Calculated properties

We ran r2SCAN meta-GGA on the (110) surface plane of Sr3Hf2O7 [Ccce] (terminated by O (out of SrO2) over SrO (out of SrO2) and HfO, from the bulk band edges) and found that its surface EA is 1.0 eV.

When the (001) surface plane of MnTeO3 [Pnma] is calculated with r2SCAN+U, the surface energy γ is 0.3 J/m^2.

We ran r2SCAN meta-GGA on Pt4Ti3PdSi2Ge2 [I4mm] and found that its enthalpy of formation is -0.7 eV/atom.

We ran PET-MAD-S 1.6 (machine-learned potential) on MgYCu4 [F-43m] and found that its polycrystalline longitudinal sound velocity is 4.537 km s⁻¹, its polycrystalline transverse sound velocity is 2.380 km s⁻¹ and its Θ_D (elastic) is 319.2 K.

We ran r2SCAN meta-GGA on VFePd4 [Pmmm] and found that its V_zz(V) is -2.44 ×10²¹ V/m², its η_Q(V) is 0.30, its absolute value of the nuclear quadrupole coupling constant of vanadium is 3.07 MHz, its highest-frequency V NQR line is 0.651 MHz, its V_zz(Fe) is -0.61 ×10²¹ V/m² and its η_Q(Fe) is 0.48.

We ran r2SCAN meta-GGA on ScNiAl3 [Pnma] and found that its absolute value of the nuclear quadrupole coupling constant of nickel is 8.81 MHz and its highest-frequency Ni NQR line is 4.44 MHz.

When ordered Cs0.5K0.5ClO4 [R-3m] is calculated with r2SCAN meta-GGA, the m*_DOS (electrons) is 0.57 m_e, the N_C (300 K) is 1.1e+19 per cm³, the energy separation between the two lowest conduction bands is 1.13 eV, the hole effective mass m_h* is 17 m_e, the valence-band density-of-states effective mass is 22 m_e and the effective density of states in the valence band at 300 K is 2.6e+21 per cm³.

We ran r2SCAN meta-GGA on Li3LaCe2S6 [C2/m] and found that its enthalpy of formation is -2.1 eV/atom.

We ran r2SCAN meta-GGA on Ba2GaO3 [P2_1/c] and found that its magnetic moment per atom is 0.0 μ_B/atom.

When Sr2CdO3 [I4/mmm] (under 16 GPa) is calculated with HSE06 hybrid DFT, the calculated E_gap is 3.3 eV.

When ordered Na2PtSTe0.5Se0.5 [Cm] is calculated with PET-OMAD-S (machine-learned potential), the lowest optical phonon frequency at Γ (imaginary shown as negative) is -77.94 cm⁻¹.

We ran a hybrid's calculation of manganese's light (HSE06 ΔSCF on r2SCAN+U's structure, scaled to measurement) on Ca(BF4)2 [I4_1/acd] and found that its Mn²⁺ photoluminescence (PL) energy is 2.54 eV.

We ran r2SCAN+rVV10 on TiMoS2Te2 [P-6m2] and found that its cell volume per atom is 22 Å³ per atom.

We ran r2SCAN meta-GGA on Ba2CaCu2HgO6 [P4/mmm] and found that its enthalpy of formation is -1.9 eV/atom.

When ordered Sr1.25Ca0.75Si [Pm] is calculated with r2SCAN meta-GGA, the elastic tensor component C44 is 24.2 GPa, the elastic tensor component C55 is 21.7 GPa, the elastic tensor component C66 is 30.1 GPa, the elastic tensor component C15 is 1.1 GPa, the elastic tensor component C25 is 1.0 GPa and the elastic tensor component C35 is -0.6 GPa.

When p-type conduction in In4Sn3O12 [P1] is calculated with HSE06 + SOC (remark: The holes are so heavy that they may hop rather than move in bands, which the calculation assumes), the maximum power factor per unit relaxation time (PF/τ) at 300 K is 11 ×10¹⁰ W/(m K² s), the maximum power factor per unit relaxation time (PF/τ) at 600 K is 12 ×10¹⁰ W/(m K² s) and the maximum power factor per unit relaxation time (PF/τ) at 900 K is 11 ×10¹⁰ W/(m K² s).

We ran r2SCAN meta-GGA on AgS2O6F2 [P2_1/c] and found that its energy above the hull (EAH) is 0.0 meV per atom, its cohesive energy per atom is 3.83 eV/atom and its density is 3.09 g/cm3.

When Zr4PdPt3 [Pm] is calculated with r2SCAN meta-GGA, the spectral position of the reflectivity minimum is 410 nm and the reflectivity at the bottom of the spectral dip is 40 %.

When HfZnGa [P-6m2] is calculated with r2SCAN meta-GGA, the enthalpy of formation is -0.4 eV/atom.

When ordered Ta0.25Nb0.75As [Cm] is calculated with MACE-MPA-0 (machine-learned potential), the cell volume per atom is 17 Å³ per atom.

When Ga2Al [C2/m] is calculated with r2SCAN meta-GGA, the d_NN(Ga–Ga) is 2.59 Å and the nearest-neighbour Ga–Al distance is 2.78 Å.

We ran revPBE0 on ordered Hg0.5Cd0.5Se0.5Te0.5 [I2_12_12_1] and found that its calculated lowest direct bandgap is 1.212 eV.

We ran r2SCAN meta-GGA on GdScS3 [Pnma] (at 600 K) and found that its lattice thermal conductivity along the a axis is 1.3 W/(m·K), its phonon thermal conductivity along b is 1.2 W/(m·K) and its LTC along the c-axis is 1.1 W/(m·K).

We ran r2SCAN meta-GGA on the (001) surface plane of Y2Ni2In [Cmmm] (terminated by half a layer of Y over Ni2In) and found that its mean in-plane tensile surface stress is 0.9 N/m.